Calculated properties

r2SCAN+rVV10 gives Ba2Bi in I4/mmm a Ba 5p PDOS per atom integrated over occupied states of 6.0, an occupied Ba 5p band center relative to the Fermi level of -14.70 eV, a Bi 6s PDOS per atom integrated over occupied states of 1.9, an occupied Bi 6s band center relative to the Fermi level of -10.55 eV, a Bi 6p PDOS per atom integrated over occupied states of 4.9 and an occupied Bi 6p band center relative to the Fermi level of -2.09 eV.
DFT (r2SCAN) gives NbFeP in Pnma a heat of formation of -0.79 eV per atom.
r2SCAN+rVV10 gives Bi₂GeTe₄ in R3̄m an atomic volume of 32.5 Å³ per atom. Experimentally, Bi2GeTe4 (R-3m) has a volume of 29.61 Å³/atom (diffraction).
DFT (PBEsol) predicts that CuAg₃C₄N₄S₄ in P1 has an electron effective mass of 0.67 mₑ.
HSE06 + spin-orbit coupling predicts that positive charge carriers (holes) in InRhO₃ perovskite has a Seebeck coefficient (1e+18 cm⁻³ doping, 600 K) of 800 μV/K, a Seebeck coefficient (1e+19 cm⁻³ doping, 600 K) of 602 μV/K, a Seebeck coefficient (1e+20 cm⁻³ doping, 600 K) of 403 μV/K and a Seebeck coefficient (1e+21 cm⁻³ doping, 600 K) of 206 μV/K.
DFT (r2SCAN) predicts that the (100) surface of Ba₂CaSeO₆ in Fm3̄m (outermost layer O, subsurface 2 Ba, from the bulk band edges) has an E_vac − E_CBM of 1.12 eV.
HSE06 + spin-orbit coupling predicts that conduction electrons in SrAuScSe₃ in P2₁/m has a Seebeck coefficient (1e+18 cm⁻³ doping, 900 K) of -113 μV/K, a Seebeck coefficient (1e+19 cm⁻³ doping, 900 K) of -309 μV/K and a Seebeck coefficient (1e+20 cm⁻³ doping, 900 K) of -179 μV/K.
hybrid DFT (HSE06) gives NbCoRuSi₂ in I4̄m2 a C44 of 83.51 GPa, a ν_VRH of 0.302, a polycrystalline longitudinal elastic wave velocity vl of 6.963 km/s, a S-wave velocity of the polycrystalline material of 3.706 km/s and an elastic Debye temperature θD of 516.5 K.
r2SCAN+rVV10 predicts that HgScBr₃ in R3̄ has an effective hole mass parallel to the ab plane of 0.64 mₑ and a c-axis hole effective mass of 13 mₑ.
DFT (r2SCAN) predicts that Sr₄Bi₆O₁₉ in I23 has a ΔE_hull of 66 meV/atom, an E_coh per atom of 4.17 eV per atom, a calculated density of 6.91 g/cm^3 and a ΔEf with SOC of -1.490 eV per atom.
DFT (r2SCAN) gives Sc5Ru4Pt in P4/mmm an average QTAIM atomic volume of Sc of 10.0 Å^3, an average QTAIM atomic volume of Ru of 22.7 Å^3 and an average QTAIM atomic volume of Pt of 24.2 Å^3.
DFT (r2SCAN) predicts that cubic sodium chlorate has a frequency of the strongest Raman-active phonon of 943 cm-1, a percent area of the most intense Raman band of 39, a Raman scattering efficiency S of the strongest mode of 120 ×10⁻⁹ per cm per sr, a total Raman scattering efficiency S of 320 ×10⁻⁹ per cm per sr and an orientationally averaged clamped-ion permittivity of 2.32. Experimentally, it has an electronic permittivity of 2.26 (square of refractive index, labelled sodium D line).